Computed values

Task: estimate the r2SCAN meta-GGA result for Co2FeSb2Ti2 [P-4m2].
Answer: volume 15.2 Å³/atom

Task: estimate the r2SCAN meta-GGA result for MgSb2Te4 [R-3m].
Answer: volume 32.2 Å³/atom

Task: estimate the r2SCAN meta-GGA result for As2CsMn2Na [P4mm].
Answer: volume 26.9 Å³/atom

Task: estimate the r2SCAN+rVV10 result for Cs3F3S10W5 [P-1].
Answer: volume 21.1 Å³/atom

Task: estimate the PET-MAD-S 1.6 (machine-learned potential) result for CuRh [P-3m1].
Answer: volume 12.9 Å³/atom

Q: What does r2SCAN meta-GGA give for AgC4LiSr [P1]?
A: The volume is 16.2 Å³/atom.

Q: What does r2SCAN+rVV10 give for InLaTe2 [R-3m]?
A: The volume is 36.5 Å³/atom.

Task: estimate the r2SCAN meta-GGA result for BiLiSe2 [I4_1/amd].
Answer: volume 24.5 Å³/atom

Q: What does PET-MAD-S 1.6 (machine-learned potential) give for fluorite-type H2Lu [Fm-3m]?
A: The volume is 10.3 Å³/atom.
Experimentally, it has a volume of 10.62 Å³/atom (diffraction).

Task: estimate the DFT (PBEsol) result for hexagonal Si3Ta5.
Answer: volume 15.8 Å³/atom
When Si3Ta5 (I4/mcm) is measured, the volume is 15.76 Å³/atom (diffraction).

Task: estimate the r2SCAN meta-GGA result for Pt9Sc5Si7 [P-6].
Answer: volume 15.9 Å³/atom

Task: estimate the DFT (PBEsol) result for ordered Mg0.5Zn0.5O [Pmc2_1].
Answer: volume 11.8 Å³/atom